Computed values

formula & symmetry & case & observed & functional & remark & result \\
\hline
tetragonal TaWGe₄ & P4/mmm & - & - & DFT (PBEsol) & - & lowest optical phonon at the zone centre (negative if imaginary) 119.9 cm⁻¹; resistivity from phonons at 300 K (in the basal plane) 14.47 μΩ cm; resistivity from phonons at 300 K (along c) 36.25 μΩ cm; electron-phonon coupling constant λ 0.231; electrons' mean free path at 300 K 11.33 nm \\
orthorhombic LiGe₂N₃ & Cmc2₁ & - & - & r²SCAN, of the electrons alone & - & refractive index 2.195; birefringence 0.062 \\
rhombohedral YInN₂ & R-3m & neutral vacant Y site, supercell size: 28 atoms & - & DFT (PBE) & - & net spin moment of the cell 3 μB; largest spin moment on one atom 0.286 μB \\
monoclinic FeCrO₄F & C2/c & - & - & a test of r²SCAN+U's magnetic order (no splitting calculated) & - & mean altermagnetic splitting in HSE06 0.000 eV \\
HfSiC2 & R3m & +1% uniaxial strain along [0001] & - & rSCAN & - & calculated band gap 1.54 eV \\
cubic ordered Ta₀.₇₅Nb₀.₂₅RuSb & P-43m & - & - & PET-OMAD-S (machine-learned potential) & - & shear modulus (Hill average) 59.12 GPa; Young's modulus (Hill average) 160.3 GPa; highest zone-centre vibration of the computed cell 234.1 cm⁻¹; energy of mixing from TaRuSb and NbRuSb in the F-43m structure -1.244 meV/atom; Poisson's ratio (Hill average) 0.355; longitudinal speed of sound in a polycrystal 4.886 km/s \\
tetragonal IrCu & P4/mmm & - & - & DFT (PBEsol) & without LO-TO splitting & top optical phonon 255 cm-1 \\
orthorhombic Ba₂TeO₄ & Fmm2 & - & - & DFT (r2SCAN) & - & density 5.94 g/cm³; energy above competing phases 150 meV/atom; cohesive energy 4.76 eV/atom \\
tetragonal MgNiGe & P4/nmm & - & - & DFT (PBEsol) & - & resistivity at 300 K of a square wire 8 nm wide 24.3 μΩ cm \\
rhombohedral LiAcTeF₂ & R-3m & - & - & a fit to the RPA's screening (on r²SCAN's bands) & - & inverse range of the screening 1.26 Å⁻¹ \\
double perovskite Ba2MnWO6 & Fm-3m & - & ordered moment = 4.5 μB (cubic double perovskite, for Mn, 2 K, neutron powder diffraction) & DFT (r2SCAN) & - & largest spin moment on one atom 4.188 μB \\
tetragonal BaRhH₂ & P4/mmm & - & - & r²SCAN+rVV10 & - & volume 14.4 Å³/atom \\